Calculations on the (10-3) face of Bi2Ga3InNa4Sb14 (Pm) with r²SCAN+rVV10 (remark: may be polar) yield a γ_surf of 0.5 J/m^2.
Calculations on V4C2AsS (P-6m2) with DFT (r2SCAN) yield a worst-axis resistivity scaling figure of merit ρ0 × λ of 15.3 ×10⁻¹⁶ Ω m².
Calculations on P21/m V2O5(001) on Cmcm CaSO4(100) with r²SCAN+rVV10 with HSE06 band edges yield a valence band offset ΔEv (positive if lower in the substrate) of -1.45 eV and a conduction band offset ΔEc (positive if lower in the substrate) of -6.84 eV.
Calculations on BaMgZn2F8 (P-1) with DFT (r2SCAN) yield a main component Vzz of the EFG tensor at Ba of 18.4 ×10²¹ V/m², an EFG asymmetry parameter η at the Ba site of 0.76, a modulus of the barium nuclear quadrupole coupling e²Qq/h of 105 MHz, a highest Ba NQR frequency of 57.4 MHz, a main component Vzz of the EFG tensor at Mg of 1.09 ×10²¹ V/m² and an EFG asymmetry parameter η at the Mg site of 0.95.
Calculations on Sc5MnPt6 (Immm) with DFT (r2SCAN) yield a DOS at EF with SOC of 0.48 per eV per atom and a binding energy per atom relative to free atoms (SOC included) of 5.69 eV/atom.
Calculations on o-MAX AlMo2TiC2 with DFT-PBEsol yield a softest optical mode frequency at q = 0 (negative if unstable) of 69.92 1/cm.
Calculations on Se vacancy in SrLaAuSe2S (Cmcm) (in the growth that favours it most) with r²SCAN+rVV10 with HSE06 band edges (remark: further charges may be stable) yield an E_f(q = +2, EF = E_VBM) of 0.99 eV, an E_f(q = +1, EF = E_VBM) of 1.61 eV and an E_f(q = 0, EF = E_VBM) of 1.94 eV.
Calculations on the K2S(110) [Fm-3m]/ZrO2(110) [Pca2_1] heterointerface with r²SCAN+rVV10 with HSE06 band edges yield a valence band offset ΔEv (positive if lower in the substrate) of 1.36 eV and a conduction band offset ΔEc (positive if lower in the substrate) of -0.782 eV.
With r²SCAN + SOC, we obtain for hole carriers in Bi2Ba2O7 (Imma) (remark: The undoped crystal's own electrons and holes change the coefficient by 10 μV/K or more up to 10¹⁸ per cm³ at 600 K and up to 10²⁰ at 900 K, and the second set's often at heavier doping and lower temperature too. Those values, of which some even have their sign reversed, hang on the gap, and on giving electrons and holes the same relaxation time. r2SCAN usually makes a gap too narrow. HSE06 gives these bands a gap of 1.47 eV) a Seebeck coefficient S at T = 300 K and doping concentration 1e+18 cm⁻³ of 686 μV/K, a Seebeck coefficient S at T = 300 K and doping concentration 1e+19 cm⁻³ of 488 μV/K, a Seebeck coefficient S at T = 300 K and doping concentration 1e+20 cm⁻³ of 290 μV/K and a Seebeck coefficient S at T = 300 K and doping concentration 1e+21 cm⁻³ of 95 μV/K.
With PBEsol+DMFT, we obtain for Rb2AgNiF6 (Fm-3m) a max. long-lived d moment (PM state) of 1.774 μ_B and a maximum equal-time d-shell moment of 1.867 μ_B.
Calculations on AlB2-type scandium diboride with DFT (r2SCAN) yield a pressure dependence ∂νi/∂P of the highest-frequency vibration of 5.9 cm-1/GPa, a mode Grüneisen parameter of the highest-frequency phonon of 1.52, a minimum mode Grüneisen parameter for frequencies at or above 50 cm-1 of 0.87 and a bulk modulus of 195 GPa. When it is measured, the bulk modulus is 196 GPa (powder, high-pressure X-ray diffraction).
Calculations on Zn3Ag4Y2 (Fmmm) with DFT (r2SCAN) yield a density of electronic states at εF of 0.50 per eV per atom.
With DFT (r2SCAN), we obtain for Mg3CdHfO6 (R3m) a cell length a of 3.417 Å, a c of 42.91 Å, a mass per unit volume of 5.281 g/cm³ and a mean nearest-neighbour distance of 1.965 Å.
With DFT (r2SCAN), we obtain for the (01-11) face of Mo4W2Nb3 (P-3m1) a γ_surf of 3.2 J/m^2.
Calculations on InCoMn2 (P4mm) with DFT (r2SCAN) yield a formation energy per atom of 0.0 eV/atom.
With MACE-MPA-0+D3(BJ) (machine-learned potential), we obtain for AlInO3 (C2/m) a formation energy per atom of -2.4 eV/atom.